Calculated properties

## AlxGa1−xAs (x = 0.625)/AlAs heterojunction, (001) orientation, at the in-plane lattice constant of GaAs
HSE06 + spin-orbit coupling results
CBO (second layer relative to the first layer): -0.208 eV
VBO (first layer relative to the second layer): 0.225 eV
theoretical band gap E_g of the first layer: 1.955 eV
theoretical band gap E_g of the second layer: 1.971 eV

## Y4CoAu3 (P4/mmm)
r2SCAN meta-GGA results
Y 4d electron count per atom (filled states): 2.2
centroid of the occupied Y 4d PDOS (E_F = 0): -2.33 eV
Co 3d electron count per atom (filled states): 7.8
centroid of the occupied Co 3d PDOS (E_F = 0): -1.92 eV
Au 5d electron count per atom (filled states): 9.6
centroid of the occupied Au 5d PDOS (E_F = 0): -5.08 eV

## ScZnIn (F-43m)
optB88-vdW results
min. optical phonon freq. at Γ (imag. as negative): 164.6 1/cm

## RbAlUS4 (P-1)
r2SCAN+rVV10 shifted to the HSE06 gap results
theoretical absorption onset relative to the band gap: 0.00 eV
direct absorption onset at α = 10 μm⁻¹: 3.59 eV
absorption coefficient at 589 nm from direct transitions: 0.00 per μm
ideal PCE at 0.5 μm absorber thickness (direct transitions only): 14.9 %

## 3R delafossite YCuO2
r2SCAN with HSE06 band edges results
remark: only lower bounds
p-type doping limit above the VBM: 0.00 eV

## SrZn2F6 (C2/m), (001) biaxial strain, ε = +1.2%
r2SCAN meta-GGA results
remark: without LO-TO splitting
highest-frequency Γ mode without LO–TO splitting: 468 1/cm

## InGaI6 (C2)
PET-MAD-S 1.6+D3(BJ) (machine-learned potential) results
E_form: -0.8 eV per atom

## fcc Rh(111) contact to rhombohedral AlF3(0001)
r2SCAN+rVV10 with HSE06 band edges results
remark: this method failed a lab check: a barrier's change between two metals on one substrate
Schottky barrier Φ_n: 3.96 eV
Schottky barrier Φ_p: 6.79 eV

## Sc6Co5Pd (Cmmm)
r2SCAN meta-GGA results
Fermi-level density of states: 0.36 per eV per atom

## Gd4Zr3O12 (P1)
r2SCAN meta-GGA results
RMS atomic displacement (Gd, a axis, 298 K): 0.064 Å
r.m.s. amplitude of vibration of gadolinium parallel to the b axis at 298 K: 0.065 Å
Gd c-axis RMS displacement at 298 K: 0.067 Å
RMS atomic displacement (Zr, a axis, 298 K): 0.061 Å
r.m.s. amplitude of vibration of zirconium parallel to the b axis at 298 K: 0.065 Å
Zr c-axis RMS displacement at 298 K: 0.064 Å

## Na2CuAs (Cmcm), uniaxial strain ∥ [001]: +2%
DFT-LDA results
mean atomic volume: 20 Å^3/atom

## Ta8B11 (Imm2), (107) surface
r2SCAN meta-GGA results
surface formation energy: 3.1 J m-2

## Sc4MgCuGa2 (R-3m)
r2SCAN meta-GGA results
ε_2 at 0.5 eV excluding the intraband (Drude) term: 34
ε_2 at 0.75 eV excluding the intraband (Drude) term: 30
ε_2 at 1 eV excluding the intraband (Drude) term: 21
ε_2 at 1.25 eV excluding the intraband (Drude) term: 23
ε_2 at 1.5 eV excluding the intraband (Drude) term: 25
ε_2 at 2 eV excluding the intraband (Drude) term: 21

## Bi3Ir8Sb5Se6S2 (P1)
r2SCAN meta-GGA results
E_form: -0.4 eV per atom

## NaSr3RuO6 (R-3c), at 300 K
r2SCAN meta-GGA results
cubic force at classical thermal amplitudes (% of harmonic): 16
four-phonon share of heat-carrying phonon scattering in per cent: 5
percentage contribution of tunneling to thermal conductivity: 7

## trigonal Ag2BaS2(10-11) on top of cubic AlAs(110)
r2SCAN+rVV10 with HSE06 band edges results
VBO (film relative to the substrate): -0.25 eV
CBO (film relative to the substrate): -0.25 eV

## La2Pd10PtGa3Th4O10 (Cmcm), gap: HSE06, wavelength: 193, period: 100, width: 30, height: 150
Meep, on r2SCAN results
extinction ratio of the wire grid at 193 nm: 48.1 dB
WGP transmission T (λ = 193 nm): 28 %

## Ta4GaC2 (Cmcm)
r2SCAN meta-GGA results
ħω_p (intraband, unscreened): 3.33 eV
minimum principal-axis bare plasma energy ħω_p,min: 2.63 eV
lowest bulk plasmon energy: 22.10 eV
fraction of incident sunlight absorbed by an opaque specimen: 44 %
visible transmittance T_vis at a film thickness of 10 nm: 22 %
hyperbolic bandwidth: 0.00 eV

## Ti3CoPt2Si3 (P3m1)
r2SCAN+rVV10 results
remark: doubtful: it includes the strain energy of another functional's geometry
E_form: -0.5 eV per atom

## Zr5Co4Ni (P4/mmm)
r2SCAN meta-GGA results
volumetric mass density: 7.56 g cm⁻³
energy above the convex hull of competing phases: 32 meV atom⁻¹
cohesive energy: 5.51 eV per atom
DOS at E_F: 0.73 per eV per atom

## Pb(SCN)Cl (Pnma)
r2SCAN shifted to the HSE06 gap + spin-orbit coupling results
refractive index n (λ → ∞): 2.29
clamped-ion dielectric permittivity ε(∞): 5.23
refractive index n (λ = 589 nm): 2.43
long-wavelength birefringence: 0.425
birefringence (λ = 589 nm): 0.504
V_d: 12

## α-SnSe (Pnma)
r2SCAN meta-GGA results
mean atomic volume: 28 Å^3/atom
experimental value: SnSe (Fm-3m): volume = 27.27 Å³/atom (diffraction)

## Na2S5 (Pnma)
r2SCAN meta-GGA results
Frohlich constant for electrons: 2.97
polaronic binding energy of a conduction electron: 74 meV
effective mass of the electron polaron: 3.2 m_0
α_h: 3.00
hole-polaron binding energy E_b: 75 meV
hole polaron effective mass: 3.3 m_0

## scheelite SrWO4 (I41/a)
r2SCAN, quasi-harmonic to first order results
r2SCAN-calculated average linear thermal expansivity at T = 300 K: 12.0 ppm/°C
average linear thermal expansion coefficient from 300 to 1000 K calculated with r2SCAN: 13.0 ppm/°C
Grüneisen γ (300 K, r²SCAN): 1.19
thermal pressure coefficient αK_T at 300 K calculated with r²SCAN: 2.56 MPa/K
experimental value: linear thermal expansion coefficient = 5.86 10⁻⁶/K (scheelite, in the basal plane, 303 K, X-ray powder diffraction)

## Bi2Mg4O9 (P-3c1), interstitial Bi
r2SCAN with HSE06 band edges results
remark: further charges may be stable
(+/0) defect level above the top of the valence band: 2.81 eV
(+/0) defect level below the bottom of the conduction band: 0.04 eV

## crystalline Pt deposited on a-HfO2, with 2 O/nm² at the interface
r2SCAN with HSE06 band edges results
remark: a learned potential made the glass; doubtful
Schottky barrier Φ_p: 2.131 eV

## RaCaBr4 (P2/c)
HSE06 hybrid DFT results
theoretical min. direct gap: 5.49 eV
theoretical band gap with SOC: 5.35 eV
theoretical minimum direct band gap with spin-orbit coupling: 5.35 eV

## NaAlPH (P63mc), P = 10 GPa
AM05 results
average high-frequency dielectric constant: 6.313
isotropically averaged refractive index n(λ → ∞): 2.513
birefringence n_∥ − n_⊥ relative to the optic axis: -0.363

## Ca4Nb2O9 (P21/c), missing oxygen atom, crystallographic site 4e, x/a = 0.48, y/b = 0.21, z/c = 0.22
r2SCAN with HSE06 band edges results
remark: further charges may be stable
(2+/+) defect level above the top of the valence band: 3.81 eV
(+/0) defect level above the top of the valence band: 4.26 eV

## RbTlHg2Se4 (I222)
r2SCAN+rVV10 results
density of states effective mass for electrons: 0.34 m_0
CB effective density of states at 300 K: 4.9e+18 cm⁻³
gap to the next-higher conduction band: 1.59 eV
m_h*: 2.2 m_0
effective hole mass for density of states calculations: 4.3 m_0
N_v at 300 K: 2.2e+20 cm⁻³

## amorphous Y2O3, molybdenum replacing yttrium, site average
HSE06 hybrid DFT results
remark: this method missed its lab check; a learned potential made the glass; often inside a band
E_t − E_V, vertical transition 0 → -1: 5.40 eV
vertical CTL (0 → -1) depth from the CBM: -0.23 eV

## C8H7NO2S (P21/c)
r2SCAN+rVV10 results
E above hull: 331 meV atom⁻¹
cohesive energy: 4.92 eV per atom
volumetric mass density: 1.51 g cm⁻³